DFT results

- Ba2HoB2O6Cl in P2_1/m: r²SCAN frequency of the highest phonon mode 1423 1/cm, highest LO phonon frequency at Γ 1400 1/cm, mean phonon frequency 420 1/cm, Debye temperature from the mean lattice vibrational frequency 806 K, width of the largest phonon bandgap 212 1/cm, vibrational zero-point energy 78.2 meV atom⁻¹
- NASICON-type KZr2As3O12: r²SCAN frequency of the highest phonon mode 1020 1/cm, highest LO phonon frequency at Γ 1020 1/cm, mean phonon frequency 385 1/cm, Debye temperature from the mean lattice vibrational frequency 738 K, width of the largest phonon bandgap 316 1/cm, vibrational zero-point energy 71.6 meV atom⁻¹
- ZnCu2Ni in P4/mmm: r²SCAN frequency of the highest phonon mode 268 1/cm, mean phonon frequency 178 1/cm, Debye temperature from the mean lattice vibrational frequency 341 K, width of the largest phonon bandgap 0 1/cm, vibrational zero-point energy 33.1 meV atom⁻¹, isochoric specific heat capacity (298 K) 0.372 kJ/(kg K)
- Ti4SrO8 in P-1: r²SCAN+U frequency of the highest phonon mode 740 1/cm, highest LO phonon frequency at Γ 740 1/cm, mean phonon frequency 369 1/cm, Debye temperature from the mean lattice vibrational frequency 708 K, width of the largest phonon bandgap 0 1/cm, vibrational zero-point energy 68.6 meV atom⁻¹
- Cu2LuO4 in C2/c: r²SCAN frequency of the highest phonon mode 665 1/cm, highest LO phonon frequency at Γ 663 1/cm, mean phonon frequency 349 1/cm, Debye temperature from the mean lattice vibrational frequency 670 K, width of the largest phonon bandgap 0 1/cm, vibrational zero-point energy 65.0 meV atom⁻¹
- CrRbSe2 in R3m: r²SCAN frequency of the highest phonon mode 273 1/cm, highest LO phonon frequency at Γ 270 1/cm, mean phonon frequency 145 1/cm, Debye temperature from the mean lattice vibrational frequency 279 K, width of the largest phonon bandgap 20 1/cm, vibrational zero-point energy 27.0 meV atom⁻¹
- hafnium oxide (HfO2) in Pmn2_1: r²SCAN frequency of the highest phonon mode 725 1/cm, highest LO phonon frequency at Γ 725 1/cm, mean phonon frequency 367 1/cm, Debye temperature from the mean lattice vibrational frequency 703 K, width of the largest phonon bandgap 0 1/cm, vibrational zero-point energy 68.2 meV atom⁻¹; vs expt.: HfO2 (P21/c): Debye temperature = 484 K (polycrystal, from elastic constants, from sonic-resonance elastic moduli)
- BiLuO4 in C2/c: r²SCAN frequency of the highest phonon mode 663 1/cm, mean phonon frequency 321 1/cm, Debye temperature from the mean lattice vibrational frequency 616 K, width of the largest phonon bandgap 0 1/cm, vibrational zero-point energy 59.7 meV atom⁻¹, isochoric specific heat capacity (298 K) 0.266 kJ/(kg K)